Simulation summary

hexagonal LaTeF (P6̄m2) by r²SCAN -> ε(0) 17.6
2H-copper(I) aluminate by r2SCANh -> ε(0) 8.6 [experimental value: CuAlO2 (R-3m): static permittivity 5.5 (single crystal, along c, polarized infrared reflectance)]
orthorhombic MnGa₂WO₈ (Cmmm) by r2SCAN+U and HSE06 -> ε(0) 49.7
double perovskite Ca₂MgIrO₆ by r2SCAN and HSE06 -> ε(0) 16.7
trigonal ZnPdTeO₆ (P3̄1c) by r²SCAN -> ε(0) 13.3
orthorhombic SrCu₂O₃ (Cmmm) by r2SCAN+U+rVV10, with HSE06's ε∞ -> ε(0) 9.7
cubic Na₃PS₄ (sodium tetrathiophosphate) (I4̄3m) by r²SCAN -> ε(0) 11.1
rhombohedral Ca₂CoWO₆ (R3) by r2SCAN+U and HSE06 -> ε(0) 26.1
orthorhombic MgGePAs (I2₁2₁2₁), on the lattice of MgSnPAs by r²SCAN (remark: doubtful) -> ε(0) 13.1
monoclinic Pb₃SI₃Br (P2₁/m) by r2SCAN and r2SCAN+rVV10 -> ε(0) 22.4
hexagonal NiSe (P63/mmc) by PBEsol+U -> ε(0) 22.9
LiAg3I4 (I-42m), +3% biaxial strain in the (001) plane, other dimensions held by GGA-PBEsol -> ε(0) 6.8
rhombohedral ordered SnSe₀.₅S₁.₅ (R3̄m), +2.4% biaxial strain in the (0001) plane by r²SCAN (remark: doubtful) -> ε(0) 13.7
AgCrS2 (R3m) by r2SCAN and PBEsol+U -> ε(0) 19.0
rhombohedral Sc₂S₃ (scandium sesquisulfide) (R3̄c), +1.6% biaxial strain in the (11-20) plane, other dimensions held by GGA-PBEsol -> ε(0) 24.9
hexagonal SrBi₄Si₃O₁₃ (P6₃) by r²SCAN -> ε(0) 25.0
BaCa2In6O12 (P-6) by r²SCAN -> ε(0) 15.9
Ca2V2O7 (P-1) by r²SCAN -> ε(0) 11.4
Ba5P2O2 (Ima2) by r2SCAN and r2SCAN+rVV10 -> ε(0) 20.1
rhombohedral Na₃LuF₆ (R3) by GGA-PBEsol -> ε(0) 5.7
cubic ordered BaZr₀.₅Ti₀.₅O₃ (Fm3̄m), +1.5% uniaxial strain along [111], other dimensions held by GGA-PBEsol -> ε(0) 188.2
Rb2SnO2 (P212121) by r²SCAN -> ε(0) 8.7